Calculated properties

We ran PBEsol, harmonic, at constant volume on tetragonal CdSrAsH (space group P4/nmm) and found that its harmonic heat capacity at 298 K by PBEsol is 80.8 J/(mol K).
We ran PET-OMAD-S (machine-learned potential) on tetragonal B2SbP (space group P-4m2) and found that its mean linear thermal expansion coefficient at 300 K is 4.348 10⁻⁶/K, its mean Grüneisen parameter at 300 K is 0.854, its heat capacity at constant pressure at 300 K is 68.92 J/(mol K) and its entropy at 298.15 K is 64.36 J/(mol K).
We ran PBEsol on zinc-blende indium arsenide (InAs) (at 4.5 GPa) and found that its mean Grüneisen parameter at 300 K is 0.159, its heat capacity at constant pressure at 300 K is 47.12 J/(mol K) and its entropy at 298.15 K is 77.14 J/(mol K). Measurements on InAs (F-43m) at ambient pressure find a Grüneisen parameter of 0.57 (high-temperature value, thermal expansion) and a standard entropy of 75.5 J/(mol K) (298.15 K, adiabatic calorimetry). Measurements on InAs (cubic, F-43m) at ambient pressure find a heat capacity of 47.78 J/(mol K).
When tetragonal ordered CuGa0.5Al0.5S2 (space group I-4) is calculated with PBEsol, harmonic, the ratio of the lowest phonon gap's upper edge to its lower (1 if there is no gap) by PBEsol is 1.14, the zero-point energy by PBEsol is 43.7 meV per atom and the vibrational entropy at 298 K by PBEsol is 111.6 J/(mol K).
When Na3As-type rubidium antimonide (Rb3Sb) is calculated with self-consistent phonons (a learned potential corrected by r²SCAN+rVV10, on DFT's structure as the potential relaxed it when warm), the temperature from which it is stable by SCPH in a potential corrected to r2SCAN is 0.0 K, the static frequency of the softest mode that doubles the cell at 300 K by SCPH in a potential corrected to r2SCAN is 13 cm⁻¹, the static frequency of the lowest optical mode at Γ at 300 K by SCPH in a potential corrected to r2SCAN is 29 cm⁻¹, the lowest static frequency in the superlattice at 300 K by SCPH in a potential corrected to r2SCAN is 8 cm⁻¹, the vibrational entropy at 300 K by SCPH in a potential corrected to r2SCAN is 232.0 J/(mol K) and the vibrational free energy at 300 K by SCPH in a potential corrected to r2SCAN is -103.7 meV per atom.
We ran PBEsol on rhombohedral AlBNSb (space group R3m) and found that its lowest optical phonon at the zone centre (negative if imaginary) is 81.87 cm⁻¹, its mean linear thermal expansion coefficient at 300 K is 5.197 10⁻⁶/K, its thermal expansion coefficient across the c axis at 300 K is 5.115 10⁻⁶/K, its thermal expansion coefficient along the c axis at 300 K is 5.363 10⁻⁶/K, its mean Grüneisen parameter at 300 K is 0.846 and its heat capacity at constant pressure at 300 K is 74.12 J/(mol K).
When tetragonal ZnBeGe2Sb4 (space group I-4) is calculated with PET-OMAD, harmonic (on a structure that the potential relaxed and DFT didn't), the ratio of the lowest phonon gap's upper edge to its lower (1 if there is no gap) by a learned potential is 1.18, the zero-point energy by a learned potential is 33.1 meV per atom, the vibrational entropy at 298 K by a learned potential is 285.6 J/(mol K) and the harmonic heat capacity at 298 K by a learned potential is 184.0 J/(mol K).
We ran PBEsol, harmonic on cubic InAg4Gd (space group F-43m) and found that its ratio of the lowest phonon gap's upper edge to its lower (1 if there is no gap) by PBEsol is 1.1, its zero-point energy by PBEsol is 19.4 meV per atom and its vibrational entropy at 298 K by PBEsol is 271.2 J/(mol K).
When orthorhombic SnLaH (space group Cmcm) (element: Sn) is calculated with a learned potential, harmonic, at constant volume, on a structure that the potential relaxed and DFT didn't, the harmonic heat capacity at 298 K by a learned potential is 57.3 J/(mol K).
When rhombohedral LuCsS2 (space group R-3m) is calculated with PET-OMAD-S (machine-learned potential), the entropy at 298.15 K is 163.52 J/(mol K).
When cubic ordered Na0.5Li0.5BaH3 (space group Fm-3m) is calculated with PET-MAD, harmonic (on a structure that the potential relaxed and DFT didn't), the ratio of the lowest phonon gap's upper edge to its lower (1 if there is no gap) by a learned potential is 1.85, the zero-point energy by a learned potential is 98.3 meV per atom, the vibrational entropy at 298 K by a learned potential is 83.5 J/(mol K), the harmonic heat capacity at 298 K by a learned potential is 75.5 J/(mol K) and the frequency of the octahedra's tilt (negative if imaginary) by a learned potential is 363 cm⁻¹.
When B2 ZnAu is calculated with PBEsol, harmonic, the ratio of the lowest phonon gap's upper edge to its lower (1 if there is no gap) by PBEsol is 1.27, the zero-point energy by PBEsol is 19.0 meV per atom, the vibrational entropy at 298 K by PBEsol is 94.4 J/(mol K) and the harmonic heat capacity at 298 K by PBEsol is 48.6 J/(mol K). As measured, it has a heat capacity of 52.6 J/(mol K) (298 K).
When wurtzite CdSe (space group P63mc) is calculated with PBEsol, the entropy at 298.15 K is 86.56 J/(mol K). Measurements on CdSe (P63mc) find a standard entropy of 85.6 J/(mol K) (α, 298.15 K, second-law evaluation, uncertainty 5, Knudsen effusion vapour pressure).
We ran PET-MAD, harmonic (on a structure that the potential relaxed and DFT didn't) on hexagonal Au6La2Si3 (space group P-62m) (element: La) and found that its ratio of the lowest phonon gap's upper edge to its lower (1 if there is no gap) by a learned potential is 1.52, its zero-point energy by a learned potential is 25.2 meV per atom, its vibrational entropy at 298 K by a learned potential is 461 J/(mol K), its harmonic heat capacity at 298 K by a learned potential is 261 J/(mol K), its mean frequency of La's vibrations by a learned potential is 100 cm⁻¹ and its root-mean-square displacement of La along one axis at 298 K by a learned potential is 0.090 Å.
When SrCdBiH (space group P63mc) (element: Sr) is calculated with PET-OMAD, harmonic, on a structure that the potential relaxed and DFT didn't, the ratio of the lowest phonon gap's upper edge to its lower (1 if there is no gap) by a learned potential is 1.23, the zero-point energy by a learned potential is 44.9 meV per atom, the vibrational entropy at 298 K by a learned potential is 156.0 J/(mol K), the mean frequency of Sr's vibrations by a learned potential is 90 cm⁻¹, the mean force constant of Sr by a learned potential is 46 N/m and the root-mean-square displacement of Sr along one axis at 0 K by a learned potential is 0.0498 Å.
We ran r²SCAN, harmonic, at constant volume on cubic Rh2ScLu (space group Fm-3m) and found that its harmonic heat capacity at 298 K by r2SCAN is 95.2 J/(mol K).